The electron affinity of tantalum is 32 kJ/mol.

The element palladium has an electron affinity of 54 kJ/mol.